{"compound": "cubic Be3ZnSe4", "space_group": "P-43m, no. 215", "method": "r²SCAN", "κph,a (300 K, r2SCAN BTE) [W m-1 K-1]": 28.82, "BTE-calculated b-direction phonon thermal conductivity κph at 300 K in r2SCAN [W m-1 K-1]": 28.82, "lattice contribution to the c-axis thermal conductivity at 300 K from Boltzmann transport theory at the r2SCAN level [W m-1 K-1]": 28.82, "thermal-conductivity-weighted median phonon mean free path at 300 K from r2SCAN BTE calculations [nm]": 167.4, "r2SCAN-BTE orientationally averaged lattice thermal conductivity at 300 K in the isotopically pure limit [W m-1 K-1]": 33.09, "relative weight of four-phonon processes in the scattering of heat-conducting phonons at 300 K (r2SCAN Boltzmann transport) [%]": 6.0}
{"compound": "orthorhombic Sc2RbF7", "space_group": "Cmmm, no. 65", "method": "r²SCAN", "κph,a (300 K, r2SCAN BTE) [W m-1 K-1]": 3.06, "BTE-calculated b-direction phonon thermal conductivity κph at 300 K in r2SCAN [W m-1 K-1]": 1.75, "lattice contribution to the c-axis thermal conductivity at 300 K from Boltzmann transport theory at the r2SCAN level [W m-1 K-1]": 3.40, "thermal-conductivity-weighted median phonon mean free path at 300 K from r2SCAN BTE calculations [nm]": 2.2, "r2SCAN-BTE orientationally averaged lattice thermal conductivity at 300 K in the isotopically pure limit [W m-1 K-1]": 2.74, "relative weight of four-phonon processes in the scattering of heat-conducting phonons at 300 K (r2SCAN Boltzmann transport) [%]": 17.7}
{"compound": "Ag2SiO3", "space_group": "P212121", "method": "r²SCAN", "κph,a (300 K, r2SCAN BTE) [W m-1 K-1]": 1.98, "BTE-calculated b-direction phonon thermal conductivity κph at 300 K in r2SCAN [W m-1 K-1]": 1.07, "lattice contribution to the c-axis thermal conductivity at 300 K from Boltzmann transport theory at the r2SCAN level [W m-1 K-1]": 1.39, "thermal-conductivity-weighted median phonon mean free path at 300 K from r2SCAN BTE calculations [nm]": 6.5, "r2SCAN-BTE orientationally averaged lattice thermal conductivity at 300 K in the isotopically pure limit [W m-1 K-1]": 1.49, "relative weight of four-phonon processes in the scattering of heat-conducting phonons at 300 K (r2SCAN Boltzmann transport) [%]": 13.1}
{"compound": "scheelite SrWO4", "space_group": "I41/a", "method": "r²SCAN", "κph,a (300 K, r2SCAN BTE) [W m-1 K-1]": 3.16, "BTE-calculated b-direction phonon thermal conductivity κph at 300 K in r2SCAN [W m-1 K-1]": 3.16, "lattice contribution to the c-axis thermal conductivity at 300 K from Boltzmann transport theory at the r2SCAN level [W m-1 K-1]": 3.01, "thermal-conductivity-weighted median phonon mean free path at 300 K from r2SCAN BTE calculations [nm]": 19.2, "r2SCAN-BTE orientationally averaged lattice thermal conductivity at 300 K in the isotopically pure limit [W m-1 K-1]": 3.13, "relative weight of four-phonon processes in the scattering of heat-conducting phonons at 300 K (r2SCAN Boltzmann transport) [%]": 6.1, "experimental value": "thermal conductivity = 3.133 W/(m K) (in the basal plane, 303.15 K, laser flash diffusivity with DSC specific heat), thermal conductivity = 2.948 W/(m K) (scheelite, along c)"}
{"compound": "rhombohedral Ta2Au3Cu3Se8", "space_group": "R3m, no. 160", "method": "r²SCAN", "κph,a (300 K, r2SCAN BTE) [W m-1 K-1]": 0.66, "BTE-calculated b-direction phonon thermal conductivity κph at 300 K in r2SCAN [W m-1 K-1]": 0.66, "lattice contribution to the c-axis thermal conductivity at 300 K from Boltzmann transport theory at the r2SCAN level [W m-1 K-1]": 0.33, "thermal-conductivity-weighted median phonon mean free path at 300 K from r2SCAN BTE calculations [nm]": 27.7, "r2SCAN-BTE orientationally averaged lattice thermal conductivity at 300 K in the isotopically pure limit [W m-1 K-1]": 0.55, "relative weight of four-phonon processes in the scattering of heat-conducting phonons at 300 K (r2SCAN Boltzmann transport) [%]": 25.1}
{"compound": "orthorhombic InNaK2As2", "space_group": "Ibam, no. 72", "method": "r²SCAN", "κph,a (300 K, r2SCAN BTE) [W m-1 K-1]": 1.54, "BTE-calculated b-direction phonon thermal conductivity κph at 300 K in r2SCAN [W m-1 K-1]": 1.07, "lattice contribution to the c-axis thermal conductivity at 300 K from Boltzmann transport theory at the r2SCAN level [W m-1 K-1]": 1.81, "thermal-conductivity-weighted median phonon mean free path at 300 K from r2SCAN BTE calculations [nm]": 16.4, "r2SCAN-BTE orientationally averaged lattice thermal conductivity at 300 K in the isotopically pure limit [W m-1 K-1]": 1.47, "relative weight of four-phonon processes in the scattering of heat-conducting phonons at 300 K (r2SCAN Boltzmann transport) [%]": 10.3}
{"compound": "monoclinic HfS3 (hafnium trisulfide)", "space_group": "P21/m, no. 11", "method": "r2SCAN+rVV10", "κph,a (300 K, r2SCAN BTE) [W m-1 K-1]": 11.26, "BTE-calculated b-direction phonon thermal conductivity κph at 300 K in r2SCAN [W m-1 K-1]": 24.34, "lattice contribution to the c-axis thermal conductivity at 300 K from Boltzmann transport theory at the r2SCAN level [W m-1 K-1]": 1.77, "thermal-conductivity-weighted median phonon mean free path at 300 K from r2SCAN BTE calculations [nm]": 94.8, "r2SCAN-BTE orientationally averaged lattice thermal conductivity at 300 K in the isotopically pure limit [W m-1 K-1]": 12.52, "relative weight of four-phonon processes in the scattering of heat-conducting phonons at 300 K (r2SCAN Boltzmann transport) [%]": 8.5}
{"compound": "orthorhombic perovskite GaYO3", "method": "r²SCAN", "κph,a (300 K, r2SCAN BTE) [W m-1 K-1]": 6.65, "BTE-calculated b-direction phonon thermal conductivity κph at 300 K in r2SCAN [W m-1 K-1]": 7.44, "lattice contribution to the c-axis thermal conductivity at 300 K from Boltzmann transport theory at the r2SCAN level [W m-1 K-1]": 7.27, "thermal-conductivity-weighted median phonon mean free path at 300 K from r2SCAN BTE calculations [nm]": 40.2, "r2SCAN-BTE orientationally averaged lattice thermal conductivity at 300 K in the isotopically pure limit [W m-1 K-1]": 7.15, "relative weight of four-phonon processes in the scattering of heat-conducting phonons at 300 K (r2SCAN Boltzmann transport) [%]": 5.2}